* BaSbCl (space group Pnma): r²SCAN+D3 mass density 5.15 g/cm^3, energy relative to the most stable decomposition products -10 meV per atom, DOS at the Fermi level 0.00 per eV per atom
* RbKTe2 (space group Pmc21): DFT-HSE06 calculated minimum direct band gap 1.68 eV
* Ca2LaN2 (space group P-3m1): DFT-PBEsol line resistivity at 8 nm linewidth and 300 K (square cross-section) 41.2 uOhm cm
* ordered W0.5Mo0.5S1.25Se0.75 (space group Cm), two-dimensional (2D) nanosheet, layer count 1: rev-vdW-DF2 cleaving energy 0.37 J m-2
* BaMn2Sn2 (space group I4/mmm): DFT-r2SCAN max. atomic moment 4.15 μB, μ0M 0.00 T, magnitude of the spin polarization at the Fermi level 0.0 %, energy gain of the FM state over the most stable alternative spin configuration -95 meV per magnetic atom
* Mg2Ni2In (space group P4/mbm): DFT-r2SCAN mass density 5.69 g/cm^3, energy relative to the most stable decomposition products 62 meV per atom, E_coh 3.15 eV atom⁻¹, DOS at the Fermi level 0.49 per eV per atom
* CdTe, (001) in-plane biaxial strain of +2.4%, no out-of-plane cell relaxation: PBE+D3(BJ)+SOC (remark: doubtful: the gap is so narrow that the bands may be inverted) hole effective mass mh* harmonically averaged over directions 0.069 m0; vs measured: unstrained CdTe (F-43m): hole mass = 0.72 m_e
* CeCuSe2 (space group P21/c): DFT-r2SCAN total magnetic moment per atom 0.25 μB/atom
* Si7AsH7 (space group Pm): r²SCAN+rVV10 volume per atom 14.8 Å3/atom
* YRu3B2 (space group P6/mmm): DFT-PBE shear modulus G 107 GPa, Young modulus 278 GPa
* CdI2-type PtO2, two-dimensional (2D) nanosheet, 2 ML: r²SCAN+D3(BJ) cleaving energy 0.49 J m-2
* KYS2 (space group R-3m), under biaxial strain of -1.5% in the (0001) plane: DFT-PBEsol volume per atom 24.5 Å3/atom; vs measured: unstrained KYS2 (R-3m): volume = 25.54 Å³/atom (293 K, diffraction)
* Cs2NaGaF6 (space group Fm-3m): DFT-PBEsol mass density 4.83 g/cm^3
* UMnSbN (space group P4/nmm), compare: mixture: RPBE V0 (RPBE) 18.75 Å3/atom, RPBE formation energy -0.637 eV atom⁻¹, RPBE max. site moment 3.31 μB
* B2 NiGa (space group Pm-3m), compare: structure: RPBE V0 (RPBE) 12.77 Å3/atom, RPBE formation energy -0.332 eV atom⁻¹; vs measured: volume = 12.09 Å³/atom (diffraction), formation enthalpy = -89.7 kJ/mol (by high-temperature direct synthesis calorimetry)
* KCu2TaSe4 (space group Ama2): DD-r²SCANH with spin-orbit coupling offset of the lowest direct gap above the band gap computed with DD-r²SCANH 0.03 eV
* ReO3-type ScF3: DFT-r2SCAN high-frequency dielectric constant ε∞ 2.12, lowest optical phonon frequency 134 cm^-1, frequency of the highest optical mode at the Γ point (LO–TO splitting included) 672 cm^-1, greatest of the three principal refractive indices 1.46, max. principal BEC of Sc 3.90 e
* AgMnF3 (space group Pm-3m): r²SCAN+U max. atomic moment 4.19 μB, μ0M 0.00 T, energy gain of the FM state over the most stable alternative spin configuration -20 meV per magnetic atom
* B2AsSb (space group P-4m2), under biaxial strain of +2.4% in the (001) plane: DFT-PBE minimum optical phonon frequency ω_min at the Γ point (imaginary modes negative) 156.4 cm^-1
* tetragonal PbTiO3 (space group P4mm), under biaxial strain of -0.8% in the (001) plane: DFT (LDA) ΔE vs. the undeformed cell 0.969 meV per atom, average in-plane stress (σxx + σyy)/2 (tensile > 0) -1.596 GPa
* ordered Cs0.5Li0.5Br0.5Cl0.5 (space group P4/nmm): PBEsol, quasi-harmonic to first order direction-averaged linear CTE at room temperature from PBEsol 55.5 ppm/°C, mode-averaged Grüneisen parameter at room temperature calculated with the PBEsol functional 2.00, PBEsol thermal pressure coefficient at room temperature 2.67 MPa/K
* antifluorite Li2Se (space group Fm-3m), +2% uniaxial strain along [111]: GW (G₀W₀@PBE) calculated smallest direct gap 4.985 eV
* ordered Ge0.5Si0.5 (space group P6_3mc): DFT-r2SCAN mh* along the heaviest direction 0.56 m0, hole density-of-states effective mass 0.67 m0, energy separation between the highest and second-highest valence bands at the VBM k-point 0.00 eV, closest approach in energy of the top valence band to the next lower band around the VBM 0.00 eV, conduction-band complexity factor 13.7
* SnSb2Te4 (space group R-3m), sheet, 1 layer: DFT (LDA) cleaving energy 0.31 J m-2